Simulation summary

Formula, Symmetry, System, Functional, Remark, Result, experimental value
MgRhPt2, P4/mmm, -, DFT-r2SCAN, "metallic, and in good metals electrons carry most of the heat", bulk over shear modulus 2.24; longitudinal sound speed 4.74 km/s; transverse sound speed 2.51 km/s; mean sound speed 2.81 km/s; Debye temperature 340 K; minimum lattice thermal conductivity 0.90 W/(m K), -
monoclinic HfO2, P21/c, Lu on Hf's site next to N on O's site, PBE0, the host may rearrange around Lu_Hf–N_O(+5); Lu_Hf–N_O(+5) may not be converged; N_O(+5) may not be converged, binding energy (positive if they attract) (Lu_Hf(0) + N_O(+5) → Lu_Hf–N_O(+5)) 1.23 eV, -
orthorhombic CsGdSiS4, "P2_12_12_1, No. 19", -, DFT-HSE06, -, calculated band gap 3.93 eV, -
Fe2Co4AlGa, P4/mmm, 1 + 1 superlattice, DFT-r2SCAN, -, density 8.127 g/cm³; mean distance to the nearest neighbour 2.450 Å; lattice constant a 4.000 Å; lattice constant c 5.672 Å; mean distance from Ga to its 8 nearest neighbours 2.455 Å; mean distance from Al to its 8 nearest neighbours 2.449 Å, -
orthorhombic Y2GeO5, "Cmc2_1, No. 36", in the Bi2GeO5 lattice, DFT-PBEsol, -, calculated band gap 2.67 eV, -
monoclinic Y2Mo4O15, "P2_1/c, No. 14", "N replacing O, Wyckoff position 4e at (0.26, 0.64, 0.38)", r2SCAN with HSE06 band edges, further charges may be stable, unpaired electrons (charge +2) 1; unpaired electrons (charge 0) 1; unpaired electrons (charge -1) 0.00, -
monoclinic Ge6Se2Te3S, "C2, No. 5", in the Sn6Se2Te3S lattice, DFT-PBEsol, without LO-TO splitting, top optical phonon 250 cm-1, -
rhombohedral K4HgP2, "R-3m, No. 166", -, r2SCAN+rVV10, -, bulk over shear modulus 2.11; longitudinal sound speed 3.33 km/s; transverse sound speed 1.79 km/s; mean sound speed 2.00 km/s; Debye temperature 182 K; minimum lattice thermal conductivity 0.36 W/(m K), -
CsRbAlF6, P3m1, -, DFT-r2SCAN, -, mean Bader basin volume (Cs) 31.5 Å³; mean Bader basin volume (Rb) 25.6 Å³; mean Bader basin volume (Al) 3.0 Å³; mean Bader basin volume (F) 15.3 Å³, -
ZrV2S4Se2, P-3m1, -2.25% biaxial strain in the (0001) plane, rVV10, -, lowest optical phonon at the zone centre (negative if imaginary) 26.82 cm⁻¹, -
TiSn3O8, Immm, "V on Sn's site, site 2b at 0 0.5 0.5", DFT-HSE06, -, transition level above valence band (+1/0) 1.14 eV; transition level below conduction band (+1/0) 2.64 eV; transition level above valence band (0/-1) 2.36 eV; transition level below conduction band (0/-1) 1.42 eV, -
tetragonal MoFe2Ni, "P4/mmm, No. 123", -, DFT-r2SCAN, -, bulk modulus 200 GPa, -
H-terminated diamond (111) covered by tungsten digermanide, -, -, r2SCAN with HSE06 band edges, this method failed its lab check, electron barrier 4.82 eV; hole barrier 0.48 eV, -
cubic Ba2AlNbO6, "Fm-3m, No. 225", "K replacing Ba, Δμ at the growth limit of lowest defect ΔHf", r2SCAN with HSE06 band edges, -, formation energy with Fermi level in mid gap 0.26 eV, -
tetragonal BaS2, "I4/mcm, No. 140", -, vdW-DF2, -, volume 29.6 Å³/atom, BaS2 (C2/c): volume 29.04 Å³/atom (diffraction)
orthorhombic CaYCuSi3, "Fmmm, No. 69", -, DFT-r2SCAN, "metallic, and in good metals electrons carry most of the heat", bulk over shear modulus 1.34; longitudinal sound speed 6.67 km/s; transverse sound speed 4.08 km/s; mean sound speed 4.50 km/s; Debye temperature 500 K; minimum lattice thermal conductivity 1.1 W/(m K), -
hexagonal KBrF2, "P6_3/mmc, No. 194", -, DFT-r2SCAN, without LO-TO splitting, top optical phonon 509 cm-1, -
Y2Rh5ZnGe2, P4/mbm, -, DFT-r2SCAN, -, nearest neighbours (Rh–Ge) 2.46 Å; nearest neighbours (Rh–Zn) 2.73 Å; nearest neighbours (Y–Ge) 2.75 Å, -
Ge4Se3S, Pmn21, -, HSE06 + SOC, -, undoped Seebeck coefficient (600 K) 102 μV/K; undoped Seebeck coefficient (900 K) 49 μV/K, -
beta-Li3PO4, -, -, DFT-r2SCAN, -, net moment 0.00 μB/atom, -
SiS2, P21/c, "neutral Si vacancy, Si-rich", r2SCAN+rVV10, -, defect formation energy 4.60 eV, -
HgCd4Se5, R3m, -, r2SCAN+rVV10 and r2SCAN, signs depend on the cell's orientation, piezoelectric strain coefficient (d15) -6.2 pC/N; piezoelectric strain coefficient (d22) -5.2 pC/N; piezoelectric strain coefficient (d31) -3.2 pC/N; piezoelectric strain coefficient (d33) 6.5 pC/N, -
tetragonal MgGaBi2, "P4/mmm, No. 123", -, r2SCAN+rVV10, -, mean Bader charge (Mg) 1.48 e; mean Bader charge (Ga) -0.04 e; mean Bader charge (Bi) -0.72 e, -
monoclinic Lu2IBr5, "C2, No. 5", -, DFT-r2SCAN, -, density 3.79 g/cm³; energy above competing phases 20 meV/atom; cohesive energy 4.05 eV/atom, -
trigonal Rb3Cu2MgBr9, "P-3m1, No. 164", -, DFT-HSE06, -, sizes of the largest moments within atomic spheres (Cu) 0.45 μB; sizes of the largest moments within atomic spheres (Br) 0.13 μB, -
diamond cubic Si, Fd-3m, B on Si's site next to N on Si's site, DFT-HSE06, -, net spin moment (charge 0) 0 μB; net spin moment (charge -1) 1 μB, -
orthorhombic Pa3WN7, "C222_1, No. 20", -, DFT-r2SCAN, -, calculated band gap 1.33 eV, -
tetragonal BaIr2Zn2B, "P4/mmm, No. 123", 193Ir Mössbauer spectrum, DFT-r2SCAN, -, isomer shift against Ir metal (Ir) -0.23 mm/s, -
trigonal BaTiNb2O8, "P-3m1, No. 164", "uniaxial [11-20] strain of +3%, laterally clamped", DFT-PBEsol, -, lowest optical phonon at the zone centre (negative if imaginary) -43.18 cm⁻¹; mean electronic relative permittivity 4.173; long-wavelength refractive index (mean over directions) 2.043, -
triclinic C8H4FN3O3, "P-1, No. 2", -, DFT-HSE06, -, calculated least direct gap 3.20 eV; calculated band gap with spin-orbit coupling 3.09 eV, -
orthorhombic Sc4BS3, "Cmmm, No. 65", -, PET-MAD-S 1.6 (machine-learned potential), -, shear modulus (Hill average) 68.45 GPa; Young's modulus (Hill average) 165.2 GPa; Poisson's ratio (Hill average) 0.207; longitudinal speed of sound in a polycrystal 7.339 km/s; transverse speed of sound in a polycrystal 4.461 km/s; elastic Debye temperature 567.3 K, -
orthorhombic K4BiH, "Cmcm, No. 63", -, r2SCAN+rVV10, -, distance to the next valence band 0.00 eV, -